Simulation summary

rigid-ion Morse (force field) predicts that SnTiBa2O6 (P4mm) (biaxially strained by +2% in the (001) plane) (remark: doubtful) has a cell volume per atom of 14 Å³ per atom.

r2SCAN meta-GGA gives chalcopyrite CdSiAs2 a cell volume per atom of 24 Å³ per atom.

r2SCAN+U gives CsMnO3H (Cmcm) a cell volume per atom of 14 Å³ per atom.

revPBE predicts that PtHgO3 (Cmcm) (at a pressure of 4 GPa) has a cell volume per atom of 12 Å³ per atom.

DFT (PBE) gives CaFe2Co3 (P6/mmm) a cell volume per atom of 14 Å³ per atom.

PET-OMAD-S (machine-learned potential) predicts that NaCl-type CaSe has a cell volume per atom of 25 Å³ per atom.

r2SCAN meta-GGA predicts that 1201-type CuSr2TlO5 has a cell volume per atom of 14 Å³ per atom.

RPBE+SOC gives rock-salt TiC (Fm-3m) a cell volume per atom of 10 Å³ per atom. When it is measured, the volume is 10.13 Å³/atom (diffraction).

r2SCAN meta-GGA gives HgPt2Pd4Mg5 (P4mm) a cell volume per atom of 16 Å³ per atom.

r2SCAN+rVV10 predicts that RhV3H (Ama2) has a cell volume per atom of 11 Å³ per atom.

r2SCAN meta-GGA predicts that CdAu2Pd (P4/mmm) has a cell volume per atom of 17 Å³ per atom.

r2SCAN meta-GGA predicts that rock-salt LaS (Fm-3m) (biaxially strained by +1% in the (001) plane) has a cell volume per atom of 26 Å³ per atom. In experiments on unstrained LaS (Fm-3m), the volume is 24.24 Å³/atom (diffraction).

r2SCAN+rVV10 predicts that FeLiI4 (I-4) has a cell volume per atom of 37 Å³ per atom.

r2SCAN+D4 gives AlAsO3 (P-31m) a cell volume per atom of 15 Å³ per atom.

r2SCAN meta-GGA predicts that SnZnBa (P6_3/mmc) has a cell volume per atom of 32 Å³ per atom. Measurements on it find a volume of 31.37 Å³/atom (diffraction).

DFT (PBE) gives Ag4Cd3Mg (Im-3m) a cell volume per atom of 19 Å³ per atom.

DFT (PBEsol) predicts that NiAs-type IrSn (P63/mmc) has a cell volume per atom of 19 Å³ per atom. Experimentally, IrSn (P63/mmc) has a volume of 19.05 Å³/atom (diffraction).

r2SCAN meta-GGA predicts that CrTiAs2 (P-3m1) has a cell volume per atom of 17 Å³ per atom.

r2SCAN meta-GGA predicts that SnS8F2 (P1) has a cell volume per atom of 25 Å³ per atom.

r2SCAN meta-GGA predicts that Pd2Th3 (R-3) has a cell volume per atom of 26 Å³ per atom.

HSE06+D3 gives Ga2CuKGe2 (R-3m) a cell volume per atom of 21 Å³ per atom.

r2SCAN meta-GGA gives LuLaPbS4 (Pnma) a cell volume per atom of 25 Å³ per atom.

r2SCAN meta-GGA predicts that LiTcNiSi (F-43m) has a cell volume per atom of 11 Å³ per atom.

r2SCAN meta-GGA predicts that KO3Br (R3m) has a cell volume per atom of 17 Å³ per atom. Experimentally, KO3Br (R3m) has a volume of 16.95 Å³/atom (diffraction).

r2SCAN meta-GGA gives Ti4Nb13 (I4/m) a cell volume per atom of 18 Å³ per atom.

HSE06 hybrid DFT predicts that CuLu8Na7S16 (Cm) has a cell volume per atom of 22 Å³ per atom.

r2SCAN meta-GGA gives Tm3ScTe6 (Fdd2) a cell volume per atom of 33 Å³ per atom.

r2SCAN meta-GGA predicts that TiHf2CN2 (P-3m1) has a cell volume per atom of 11 Å³ per atom.

r2SCAN meta-GGA gives Sr3C2N4Te (P-3m1) a cell volume per atom of 21 Å³ per atom.

r2SCAN meta-GGA predicts that Ca7Zr3Sb2O18 (P21/c) has a cell volume per atom of 13 Å³ per atom.

GFN1-xTB (tight binding) predicts that AlGaInP3 (Imm2) has a cell volume per atom of 23 Å³ per atom.

r2SCAN+rVV10 predicts that TeCl4 (P4_12_12) has a cell volume per atom of 31 Å³ per atom. As measured, TeCl4 (C2/c) has a volume of 30.23 Å³/atom (diffraction).